{"compound": "La8IrIn3", "space_group": "No. 186", "method": "DFT-r2SCAN", "mean atomic volume [Å³/atom]": 32}
{"compound": "NiAlSb", "space_group": "No. 51", "system": "treated as non-magnetic", "method": "r2SCAN+rVV10", "mean atomic volume [Å³/atom]": 18}
{"compound": "hcp Zn", "space_group": "P63/mmc", "method": "DFT-r2SCAN", "mean atomic volume [Å³/atom]": 14, "measured": "volume = 15.21 Å³/atom (diffraction)"}
{"compound": "Sr5Mg3Ge4", "space_group": "No. 215", "method": "DFT-r2SCAN", "mean atomic volume [Å³/atom]": 31}
{"compound": "Ta5CN4", "space_group": "P-6m2", "method": "DFT-r2SCAN", "mean atomic volume [Å³/atom]": 11}
{"compound": "Nb4Ru8Li3In", "space_group": "No. 221", "method": "DFT-PBEsol", "mean atomic volume [Å³/atom]": 14}
{"compound": "AgHg2AlTe4", "space_group": "No. 82", "method": "DFT-r2SCAN", "mean atomic volume [Å³/atom]": 33}
{"compound": "AgCo4Ni3", "space_group": "No. 12", "method": "DFT-PBEsol", "mean atomic volume [Å³/atom]": 11}
{"compound": "MnPd14Zn", "space_group": "No. 38", "method": "DFT-r2SCAN", "mean atomic volume [Å³/atom]": 15}
{"compound": "ordered Sc0.2Ga0.8N", "space_group": "No. 119", "method": "MACE-MPA-0 (machine-learned potential)", "mean atomic volume [Å³/atom]": 12}
{"compound": "strontium magnesium molybdenum oxide (Sr2MgMoO6)", "space_group": "No. 87", "method": "DFT-r2SCAN", "mean atomic volume [Å³/atom]": 12, "measured": "Sr2MgMoO6 (P-1): volume = 12.29 Å³/atom (diffraction)"}
{"compound": "Ti3Au3Zn3Al2Ga", "space_group": "P-1", "system": "P-1 order with 56% unlike pairs", "method": "DFT-PBEsol", "mean atomic volume [Å³/atom]": 15}
{"compound": "Ir0.25Pd0.75F4", "space_group": "No. 43", "system": "configurationally random alloy", "method": "DFT-r2SCAN", "mean atomic volume [Å³/atom]": 13}
{"compound": "Nb8Mo", "space_group": "No. 139", "method": "HSE12s", "mean atomic volume [Å³/atom]": 18}
{"compound": "C5H3I2N", "space_group": "Fmm2", "method": "PET-MAD-S 1.6+D3(BJ) (machine-learned potential)", "mean atomic volume [Å³/atom]": 16, "measured": "volume = 16.30 Å³/atom (148 K, diffraction)"}
{"compound": "tetrataenite (NiFe)", "method": "SevenNet-l3i5 (machine-learned potential)", "mean atomic volume [Å³/atom]": 11, "measured": "volume = 11.49 Å³/atom (diffraction)"}
{"compound": "YMo2Al4", "space_group": "No. 139", "method": "DFT (LDA)", "mean atomic volume [Å³/atom]": 17}
{"compound": "GaAlO3", "space_group": "No. 33", "method": "DFT-HSE06", "mean atomic volume [Å³/atom]": 10}
{"compound": "Na3LiMn2O6", "space_group": "No. 12", "method": "r2SCAN+U", "mean atomic volume [Å³/atom]": 10}
{"compound": "RbNaLiAs", "space_group": "No. 160", "method": "DFT-PBEsol", "mean atomic volume [Å³/atom]": 30}
{"compound": "Zn2ScPd2", "space_group": "No. 12", "method": "DFT-r2SCAN", "mean atomic volume [Å³/atom]": 16}
{"compound": "C14H4Te12", "space_group": "No. 2", "method": "HSE06+D3", "mean atomic volume [Å³/atom]": 22}
{"compound": "chalcostibite CuSbS2", "space_group": "Pnma", "method": "r2SCAN+rVV10", "mean atomic volume [Å³/atom]": 21, "measured": "volume = 20.69 Å³/atom (diffraction)"}
{"compound": "AsS2", "space_group": "No. 166", "method": "DFT (LDA)", "mean atomic volume [Å³/atom]": 19}
{"compound": "La5Si2Sb", "space_group": "I4/mcm", "method": "DFT-r2SCAN", "mean atomic volume [Å³/atom]": 30}
{"compound": "WTi2Mo2C5", "space_group": "No. 160", "system": "under biaxial strain of -2.4% in the (0001) plane", "method": "DFT-r2SCAN", "mean atomic volume [Å³/atom]": 10}
{"compound": "La2Te2S", "space_group": "R-3m", "method": "HSE06+D3", "mean atomic volume [Å³/atom]": 33}
{"compound": "GeGa4STe6", "space_group": "No. 164", "method": "rev-vdW-DF2", "mean atomic volume [Å³/atom]": 26}
{"compound": "SrCaMgPAs", "space_group": "No. 36", "method": "DFT (LDA)", "mean atomic volume [Å³/atom]": 24}
{"compound": "WC-type zirconium monotelluride", "system": "uniaxial [11-20] strain of -0.75%", "method": "WC", "mean atomic volume [Å³/atom]": 24, "measured": "unstrained ZrTe (P-6m2): volume = 23.63 Å³/atom (diffraction)"}
{"compound": "Ca2LaTaO6", "space_group": "No. 7", "method": "r2SCANh", "mean atomic volume [Å³/atom]": 14}
{"compound": "InSb3Te6", "space_group": "No. 11", "method": "r2SCAN+rVV10", "mean atomic volume [Å³/atom]": 34}